Computed values

Q: What does DFT-r2SCAN give for Sr2ZrTiN4 [P4mm] (remark: doubtful: two programs disagree under PBEsol)?
A: The static dielectric constant κ is 24.1.

Task: estimate the DFT-r2SCAN result for Sc₂PbHfO₆ [No. 146] (on the lattice of Sc2PbTiO6).
Answer: static dielectric constant κ 22.1

Q: What does r2SCAN+D3(BJ)-ATM give for Li₂O [No. 136] (-3.6% biaxial strain in the (110) plane, other dimensions held)?
A: The static dielectric constant κ is 7.1.
In experiments on unstrained Li2O (Fm-3m), the static permittivity is 8.1 (single crystal, 298 K).

Q: What does DFT-PBEsol give for Ag₂PtF₆ [No. 164]?
A: The static dielectric constant κ is 11.8.

Q: What does DFT-PBEsol give for MgHfF₆ [No. 225]?
A: The static dielectric constant κ is 5.2.

Q: What does DFT-r2SCAN give for Fr2NbSeCl5 [I4mm] (+1.5% uniaxial strain along [001])?
A: The static dielectric constant κ is 6.3.

Q: What does r2SCAN and HSE06 give for Ba₂RuF₈ [No. 12]?
A: The static dielectric constant κ is 6.3.

Q: What does DFT-r2SCAN give for Cu₃TeS₃F [No. 160]?
A: The static dielectric constant κ is 14.4.

Q: What does r2SCAN+U and HSE06 give for Sr₆Mn₅O₁₅ [No. 155]?
A: The static dielectric constant κ is 16.7.

Q: What does r2SCAN+U and HSE06 give for Mn₂SiO₄ [No. 62]?
A: The static dielectric constant κ is 9.6.
As measured, Mn2SiO4 (Pnma) has a static permittivity of 8.5 (ceramic, microwave frequency, sintered in N2).

Q: What does DFT-r2SCAN give for MgSc2HfO6 [R-3]?
A: The static dielectric constant κ is 15.6.

Q: What does DFT-r2SCAN give for LiCuInAlTe₄ [No. 82]?
A: The static dielectric constant κ is 10.0.

Q: What does DFT-r2SCAN give for AlGaTe₃ [No. 9] (remark: doubtful)?
A: The static dielectric constant κ is 10.6.

Task: estimate the DFT-r2SCAN result for β-GaO(OH).
Answer: static dielectric constant κ 11.9

Task: estimate the r2SCAN+D3(BJ) result for KZrO₃ [No. 12].
Answer: static dielectric constant κ 12.2

Task: estimate the DFT-r2SCAN result for Al₂SiS [No. 122].
Answer: static dielectric constant κ 11.8

Task: estimate the r2SCAN+U and HSE06 result for MnSiO₃ [No. 60].
Answer: static dielectric constant κ 8.8
In the lab, MnSiO3 (rhodonite, P-1) shows a static permittivity of 7.1.

Task: estimate the DFT-r2SCAN result for Sc₃In₃Al₂N₈ [No. 10].
Answer: static dielectric constant κ 49.5

Task: estimate the DFT-r2SCAN result for K₂MoO₄ [No. 12].
Answer: static dielectric constant κ 7.2
When it is measured, the static permittivity is 6.37 (at room temperature, by microwave dielectric resonance, on a polycrystal).

Task: estimate the DFT-PBEsol result for In2Al2P3As [Fmm2].
Answer: static dielectric constant κ 12.5

Task: estimate the DFT-r2SCAN result for KBaBi [No. 216].
Answer: static dielectric constant κ 9.4

Q: What does DFT-r2SCAN give for MgCd₅S₆ [No. 146]?
A: The static dielectric constant κ is 8.4.

Task: estimate the r2SCAN and r2SCAN+rVV10 result for orthorhombic CsPbBr3 [Pnma].
Answer: static dielectric constant κ 11.5
Experimentally, CsPbBr3 (Pnma) has a static permittivity of 20.5 (MHz dielectric measurement).

Q: What does DFT-r2SCAN give for Na2PbGeTe4 [I-42m] (remark: doubtful)?
A: The static dielectric constant κ is 22.9.

Q: What does DFT-r2SCAN give for CaLa2TiO6 [P21/c]?
A: The static dielectric constant κ is 33.9.

Task: estimate the DFT-PBEsol result for Cu₂Al₂S₃Te [No. 5] (remark: doubtful).
Answer: static dielectric constant κ 10.0

Task: estimate the DFT-r2SCAN result for Y₂SiO₄(CO₃) [No. 2].
Answer: static dielectric constant κ 10.9

Q: What does DFT-PBEsol give for Cs₂PbBr₄ [No. 12] (+2% biaxial strain in the (010) plane)?
A: The static dielectric constant κ is 11.9.

Q: What does DFT-PBEsol give for AuScO₂ [No. 166]?
A: The static dielectric constant κ is 15.2.

Q: What does r2SCAN+rVV10 and PBEsol give for KGdTe4 [P4/nbm]?
A: The static dielectric constant κ is 15.0.

Q: What does r2SCAN+U and HSE06 give for CrV(PO₄)₂F₂ [No. 2]?
A: The static dielectric constant κ is 16.3.

Task: estimate the DFT-r2SCAN result for CaMg₄S₅ [No. 12].
Answer: static dielectric constant κ 15.1